Simulation summary

We ran DFT (r2SCAN) on Ag2Sr (space group Imma, #74) and found that its ρa(300 K) is 8.1 uOhm cm, its resistivity ρb at room temperature is 14 uOhm cm and its electrical resistivity along the c axis at room temperature is 10 uOhm cm.
We ran PBEsol with spin–orbit coupling on VHfSi (space group P4/nmm, #129) and found that its ρa(300 K) is 15 uOhm cm and its electrical resistivity along the c axis at room temperature is 31 uOhm cm.
We ran DFT (r2SCAN) on CoMoB (space group Pnma, #62) and found that its ρa(300 K) is 51 uOhm cm, its resistivity ρb at room temperature is 30 uOhm cm and its electrical resistivity along the c axis at room temperature is 49 uOhm cm.
When Pd2CaGe2 (space group I4/mmm, #139) is calculated with DFT (r2SCAN), the ρa(300 K) is 27 uOhm cm and the electrical resistivity along the c axis at room temperature is 19 uOhm cm.
We ran DFT (r2SCAN) on OsDyB2 (space group Pnma, #62) and found that its ρa(300 K) is 130 uOhm cm, its resistivity ρb at room temperature is 170 uOhm cm and its electrical resistivity along the c axis at room temperature is 220 uOhm cm.
We ran DFT (r2SCAN) on 4H-Au (space group P63/mmc) and found that its ρa(300 K) is 3.1 uOhm cm and its electrical resistivity along the c axis at room temperature is 3.5 uOhm cm. As measured, Au (Fm-3m) has a resistivity of 2.3 μΩ cm (298 K). As measured, Au (fcc, Fm-3m) has a resistivity of 2.2 μΩ cm (300 K).
When Al2Zn2La (space group I4/mmm, #139) is calculated with DFT (r2SCAN), the ρa(300 K) is 12 uOhm cm and the electrical resistivity along the c axis at room temperature is 23 uOhm cm.
When Rh2YGeSi (space group I4mm, #107) is calculated with DFT (r2SCAN), the ρa(300 K) is 33 uOhm cm and the electrical resistivity along the c axis at room temperature is 15 uOhm cm.
When Ir2Ta5Ti (space group P-4m2, #115) is calculated with DFT (r2SCAN), the ρa(300 K) is 25 uOhm cm and the electrical resistivity along the c axis at room temperature is 22 uOhm cm.
When scandium monosulfide (ScS) (space group P63/mmc, #194) is calculated with DFT (r2SCAN), the ρa(300 K) is 37 uOhm cm and the electrical resistivity along the c axis at room temperature is 110 uOhm cm. In the lab, ScS (Fm-3m) shows a resistivity of 20 μΩ cm (300 K).
When NbGe2 (space group P6222) is calculated with DFT (r2SCAN), the ρa(300 K) is 65 uOhm cm and the electrical resistivity along the c axis at room temperature is 46 uOhm cm. Measurements on NbGe2 (P6222) find a resistivity of 54 μΩ cm (in the basal plane, 300 K, PPMS resistivity) and a resistivity of 29 μΩ cm (along c, 300 K, PPMS resistivity).
We ran DFT (r2SCAN) on Y5SbP4 (space group R-3m) and found that its ρa(300 K) is 27 uOhm cm and its electrical resistivity along the c axis at room temperature is 100 uOhm cm.